| Formula | Symmetry | Case | Theory | Result | experiment |
|---|---|---|---|---|---|
| LiO | P4₂/mnm | - | DD-RSH-CAM | theoretical lowest direct bandgap 9.398 eV | LiO (P63/mmc): optical gap 3.0 eV (powder, 295 K, UV/Vis diffuse reflectance) |
| SOCl₂ | P2₁/c | at 1 GPa | DD-PBE0 | theoretical lowest direct bandgap 5.809 eV | - |
| Rb₂I₂BrCl | Cm | +3.38% shear strain between [001] and [010] | MS2 | theoretical lowest direct bandgap 2.496 eV | - |
| Ga₃Al₂N₂Sb₃(010) surface | Cm | 7.7 Å film | HSE06 hybrid DFT | theoretical lowest direct bandgap 1.684 eV | - |
| Sr₂GeO₄ | Ama2 | - | PBE0 | theoretical lowest direct bandgap 5.695 eV | - |
| CH₃N₃O₂Se | P1̄ | - | HSE06+D3 | theoretical lowest direct bandgap 5.206 eV | - |
| HgIn₄P₄S | R3m | - | HSE06 hybrid DFT | theoretical lowest direct bandgap 1.164 eV | - |
| RbNaMg₂As₂ | P4mm | - | r2SCAN meta-GGA | theoretical lowest direct bandgap 1.361 eV | - |
| Sc₂InN₃ | Immm | -1.6% biaxial strain in the (010) plane | r2SCAN meta-GGA | theoretical lowest direct bandgap 2.231 eV | - |
| In₂Al₃As₅ | I4̄m2 | at 2 GPa | HSE06 hybrid DFT | theoretical lowest direct bandgap 1.873 eV | - |
| LiZn₂GaS₄ | I4̄2m | - | HSE06 hybrid DFT | theoretical lowest direct bandgap 3.739 eV | - |
| Ag₂HfCl₆ | R3̄ | - | vdW-DF3-opt1 | theoretical lowest direct bandgap 3.082 eV | - |
| ZnS | Cmcm | - | HSE06 hybrid DFT | theoretical lowest direct bandgap 3.278 eV | ZnS (sphalerite, F-43m): band gap 3.6 eV |
| LaYTa₂O₈ | P2 | - | DD-RSH-CAM | theoretical lowest direct bandgap 7.089 eV | - |
| LiSc₂NbO₆ | R3 | - | HSE06 hybrid DFT | theoretical lowest direct bandgap 5.624 eV; median of the optical transition energies 10.01 eV | - |
| ScInAlN₃ | P3m1 | -0.75% uniaxial strain along [1-100] | HSE06 hybrid DFT | theoretical lowest direct bandgap 3.452 eV | - |